compound  symmetry  case  experiment  theory  remark  result
Ca2Pd3As2  C2/m  -  -  r2SCAN meta-GGA  metallic, and in good metals electrons carry most of the heat  bulk modulus divided by modulus of rigidity 2.77; longitudinal sound velocity 4.23 km/s; transverse speed of sound 2.09 km/s; Debye sound velocity v_D 2.34 km/s; Θ_D 261 K; κ_ph,min 0.65 W/m-K
monoclinic V2CdMgO7  C2  -  -  DFT (PBEsol)  -  electron band mass 2.31 m₀
orthorhombic BiAg5Pd6  Cmmm  -  -  r2SCAN meta-GGA  -  orbital-resolved DOS at E_F for Pd 4d (eV⁻¹ per Pd atom) 0.25; orbital-resolved DOS at E_F for Ag 4d (eV⁻¹ per Ag atom) 0.063; orbital-resolved DOS at E_F for Bi 6s (eV⁻¹ per Bi atom) 0.10; orbital-resolved DOS at E_F for Bi 6p (eV⁻¹ per Bi atom) 0.55
cuprite Cu2O  -  (311) surface plane, 7.6 Å thick layer  Cu2O (Pn-3m): surface ionisation energy = 5.4 eV  HISS  -  surface ionization energy 6.04 eV
monoclinic CrInScF6  C2  -  -  r²SCAN+U  -  In NQCC (absolute value) 64.3 MHz; highest ν_NQR(In) 10.7 MHz; principal component of the electric field gradient at the chromium site -4.47 ×10²¹ V/m²; EFG asymmetry parameter η at the Cr site 0.42; Cr NQCC (absolute value) 16.2 MHz; highest ν_NQR(Cr) 8.35 MHz
NbAlCo4  F-43m  -  -  DFT (PBEsol)  -  incompressibility 241 GPa
chalcopyrite InLiTe2  -  -  a = 6.398, c = 12.46 Å (chalcopyrite)  vdW-DF2  -  a 6.630 Å; c-axis length 13.180 Å
monoclinic TiBaS3  P2_1/m  -  TiBaS3 (P63/mmc): volume = 22.92 Å³/atom (diffraction)  r²SCAN+rVV10  -  mean atomic volume 24.2 Å^3/atom